First-principles data

Ni2Al5 (space group P63/mmc, hexagonal) | r2SCAN | formation energy -0.43 eV/atom
Tl2GaVCl6 (space group P-1) | HSE06 | computed band gap 2.07 eV
Sc5Hf3N8 (01-12) (space group R-3m, rhombohedral), outermost layer Sc2Hf2N4, subsurface Sc3HfN4 | r2SCAN | work function 1.98 eV
SnTi2Se6 (space group C2/m, monoclinic) | HSE06+D3(BJ) (remark: doubtful: it includes the strain energy of another functional's geometry) | formation energy -0.93 eV/atom
IrRh7 (space group Fm-3m, cubic) | r2SCAN+rVV10 | formation energy -0.01 eV/atom
LaPt4 (space group I4/mmm, tetragonal) | HSE03 | density of states within about 0.4 eV of the Fermi level 0.862 states/eV per atom
Cs3SiF7 (space group P4/mbm, tetragonal), electrons in the conduction band | HSE06+SOC | Seebeck coefficient at 300 K (doping 1e+18 per cm³) -390 μV/K | Seebeck coefficient at 300 K (doping 1e+19 per cm³) -200 μV/K | Seebeck coefficient at 300 K (doping 1e+20 per cm³) -61 μV/K
TiTa3Mo4 (space group P4/mmm, tetragonal) | r2SCAN | states at the Fermi level 1.02 per eV per atom
Zr6C2O (space group Pnnm, orthorhombic) | r2SCAN | formation energy -1.10 eV/atom
Cs3NaMo2O8 (space group P-3m1, trigonal) | r2SCAN | elastic constant (C11) 46.2 GPa | elastic constant (C12) 22.1 GPa | elastic constant (C13) 8.8 GPa | elastic constant (C33) 71.0 GPa | elastic constant (C44) 8.6 GPa | elastic constant (C14) 2.8 GPa
TiN(001)/orthorhombic perovskite-type CaTiO3(001) stack | r2SCAN+rVV10 with HSE06 band edges | electron barrier 0.11 eV
VO2 (space group C2/m, monoclinic) | r2SCAN+U | computed least direct gap 0.42 eV
Zn4GaAl (space group Pmmm, orthorhombic) | r2SCAN | mean Bader charge (Zn) -0.13 e | mean Bader charge (Ga) -0.10 e | mean Bader charge (Al) 0.64 e
MgIr4Sn6 (space group I-42m, tetragonal) | r2SCAN (remark: metallic, and in good metals electrons carry most of the heat) | bulk over shear modulus 2.11 | longitudinal sound speed 4.51 km/s | transverse sound speed 2.43 km/s | mean sound speed 2.71 km/s | Debye temperature 292 K | minimum lattice thermal conductivity 0.68 W/(m K)
Mn2Co3Zn (space group Cmmm, orthorhombic) | r2SCAN+SOC | spin magnetisation 1.78 T
Ba2CuTeO6 (space group C2/m, monoclinic) | BLYP (remark: it relaxed far from the starting structure) | lattice constant a 11.195 Å | lattice constant b 5.770 Å | lattice constant c 10.295 Å | cell angle β 104.48 degrees
stishovite (SiO2) | r2SCAN+D3(BJ) | computed widest gap near the Fermi level 6.636 eV | computed gap between filled and empty levels 6.636 eV [observed: optical gap = 8.75 eV (single crystal, 290 K, optical absorption threshold)]
NiRuSn4 (space group I4/mcm, tetragonal) | r2SCAN | resistivity times mean free path along worst axis 22.2 ×10⁻¹⁶ Ω m²
Au8Zn2Cd (space group C2/m, monoclinic) | WC | density of states within about 0.4 eV of the Fermi level 0.253 states/eV per atom
CoInNbS3 (space group P21/m) | r2SCAN | bulk modulus 36 GPa
C4H2ClF6N3O (space group P-1, triclinic) | r2SCAN+rVV10 | quadrupole coupling size (Cl) 69.1 MHz | highest NQR line (Cl) 34.6 MHz
Mg4Nb2O9 (space group P-3c1, trigonal), Ti_Nb | r2SCAN with HSE06 band edges (remark: further charges may be stable) | emission width at 300 K (electron capture at charge 0) 0.67 eV
BaRuVO6 (space group P312, trigonal) | r2SCAN | volume 14.4 Å³/atom
Mo3C (space group Immm, orthorhombic) | SevenNet-0 (machine-learned potential) | volume 13.5 Å³/atom
Ba3V0.2Nb1.8O8 (space group R-3m, rhombohedral), statistically disordered mixed crystal | r2SCAN | mixing energy 0.3 meV/atom | interaction parameter 0.020 eV per shared site | density 5.31 g/cm³ | volume above Vegard's law 0.0 %
stannite Cu2HgGeS4 (0 0 1), outermost layer a half layer of Cu, subsurface 2 S, from the bulk band edges | r2SCAN | surface ionization energy 4.89 eV
V3Au (space group Cmmm, orthorhombic) | r2SCAN | mean Bader basin volume (V) 13.1 Å³ | mean Bader basin volume (Au) 19.2 Å³
InAl3As4 (space group P-43m, cubic), free holes | HSE06+SOC | highest power factor over relaxation time (with a coefficient of at least 100 microvolt per K, 300 K) 8.8 ×10¹⁰ W/(m K² s) | highest power factor over relaxation time (with a coefficient of at least 100 microvolt per K, 600 K) 34 ×10¹⁰ W/(m K² s)
Ca2BiAt (space group R-3m, rhombohedral) | HSE06 | computed least direct gap 1.29 eV | computed band gap with spin-orbit coupling 0.71 eV | computed least direct gap with spin-orbit coupling 0.71 eV
Ca2InGaS5 (space group Cmc21, orthorhombic) | r2SCAN | elastic constant (C11) 135 GPa | elastic constant (C12) 34.9 GPa | elastic constant (C13) 23.7 GPa | elastic constant (C22) 55.4 GPa | elastic constant (C23) 51.3 GPa | elastic constant (C33) 63.1 GPa
C6H8FeN8O2S2 (space group C2/c) | r2SCAN+rVV10 | nearest neighbours (O–H) 0.97 Å | nearest neighbours (C–H) 1.08 Å | nearest neighbours (C–N) 1.18 Å | nearest neighbours (C–S) 1.62 Å | nearest neighbours (Fe–N) 2.04 Å
SrNiZn11 (space group C2/m, monoclinic) | r2SCAN | interband ε2 (3 eV) 14 | interband ε2 (5 eV) 4.6